Task: estimate the DFT-r2SCAN result for IrPt4 (R-3m).
Answer: density of states at the Fermi level with spin-orbit coupling 1.55 per eV per atom and cohesive energy with SOC 5.36 eV per atom

Task: estimate the DFT-HSE06 result for Rh$_2$CuSi (Fm-3m).
Answer: lowest q = 0 optical phonon frequency ν$_{opt}$ (minus sign if imaginary) 209.0 cm⁻¹

Q: What does DFT-PBEsol give for KNa$_2$PO$_3$S (Cm) ((001) biaxial strain, ε$_∥$ = -1.5%, ε$_⊥$ = 0)?
A: The static dielectric constant κ is 6.8.

Q: What does r2SCAN+rVV10 give for C$_{13}$H$_{10}$Ag$_3$As$_2$NO$_5$ (P-1)?
A: The layer-to-layer distance in the crystal is 12.65 angstrom and the nearest atom-pair distance across the interlayer gap is 2.26 angstrom.

Q: What does Stillinger-Weber (force field) give for ZnS (P3m1) (-1% biaxial strain in the (10-10) plane)?
A: The V/N is 19.6 Å3/atom.
Measurements on unstrained ZnS (16-layer polytype, P63mc) find a volume of 19.78 Å³/atom (diffraction).

Task: estimate the DFT-HSE06 result for Ti2MnRh2AuGa2 (P-4m2).
Answer: V/N 14.1 Å3/atom

Task: estimate the spin-polarised G0W0@HSE06 (with r2SCAN+U's spin-orbit coupling added) result for CuTi$_2$O$_5$ (C2/c).
Answer: conduction band edge spin splitting (HSE06+G0W0 with SOC) 0.00 eV, G0W0(HSE06) quasiparticle gap including SOC 3.93 eV and separation between the CBM and the lowest empty d state in spin-orbit-corrected one-shot GW starting from HSE06 0.00 eV

Q: What does r2SCAN+rVV10 give for Bi2SeS2 (Immm)?
A: The NN Bi–S separation is 2.80 angstrom and the NN Bi–Se separation is 2.92 angstrom.

Q: What does DFT-r2SCAN give for Pb2ZrTiO6 (P4mm) (remark: signs depend on the cell's orientation)?
A: The nonlinear optical coefficient d$_{31}$ is -12.1 pm/V and the nonlinear optical coefficient d$_{33}$ is -0.47 pm/V.

Task: estimate the DFT-r2SCAN result for CsCl-type MgAu.
Answer: average Mg Bader charge 1.62 e and average Au Bader charge -1.62 e

Q: What does mBEEF give for EuCoZn$_3$ (Pm-3m) (15 GPa) (remark: doubtful)?
A: The V/N is 16.7 Å3/atom.

Q: What does r2SCAN and r2SCAN+rVV10 give for SrLaPS (R3m)?
A: The static dielectric constant κ is 18.8.

Task: estimate the r2SCAN+D3(BJ) result for AlGaPBi (Cc).
Answer: E$_f$ -0.25 eV per atom

Task: estimate the r2SCAN+SOC result for ZrIr$_2$Zn (Fm-3m).
Answer: E$_f$ -0.71 eV per atom

Task: estimate the r2SCAN+D4 result for KLa$_7$Pt$_2$Rh$_2$Te$_6$ (P-3m1).
Answer: V/N 30.8 Å3/atom

Q: What does DFT-r2SCAN give for the a-Hf$_{0.5}$Mg$_{0.5}$O$_{1.29}$N$_{0.14}$/3C-SiC interface (remark: a learned potential made the glass; this method failed its lab check)?
A: The volumetric mass density of the gate dielectric is 6.862 g/cm³ and the insulator ε$_∞$ is 3.842.